Compound, Space group, Case, lab value, Theory, Result
Cu2Fe5(PO4)6, P-1, -, -, r2SCAN+U, ΔE_hull 0.0 meV/atom; D_calc 3.96 g/cm^3
C10H15ClCuN2O2S, P-1, -, -, r2SCAN+rVV10, ΔE_hull 196 meV/atom; E_coh per atom 4.49 eV per atom; D_calc 1.79 g/cm^3
NbAu2, P6/mmm, "(11-20)-oriented surface, slab thickness = 9.2 Å", -, HSE06, computed energy gap 0.00 eV
Sr2SnS3F2, Pnma, -, volume = 20.79 Å³/atom (diffraction), SCAN, average volume per atom 20.7 Å3/atom
Rb2Cu2USe4, C2/m, -, -, r2SCAN+rVV10, computed smallest direct gap 0.61 eV; computed electronic band gap E_g with SOC included 0.54 eV
BaMn2Sb2, I4/mmm, -, -, r2SCAN+rVV10 and HSE06, ion-clamped dielectric constant 11.5; lattice contribution to the static dielectric constant 9.05; refractive index n 3.40; refractive index anisotropy (Δn) 0.110; normal-incidence reflectance below the band gap 0.297; electronic polarizability volume 25.6 Å³ per formula unit
CaAuInAl, Amm2, -, -, r2SCAN, width of the energy range where the principal components of Re ε differ in sign 0.00 eV; absorptive part ε_2 of the interband dielectric function averaged from 800 to 2500 nm 25
CoRh4Al5, P4/mmm, -, -, r2SCAN, K_0 208 GPa